[r2SCAN+U] Bi2FeCrO6 in Pc: calculated lowest direct bandgap = 1.64 eV [measured: Bi2FeCrO6 (alloy, R3c): band gap = 2.7 eV (film, optical transmission)]
[HSE06 hybrid DFT] DyBi2O4Br in P4/mmm (remark: 4f levels left out): calculated lowest direct bandgap = 2.79 eV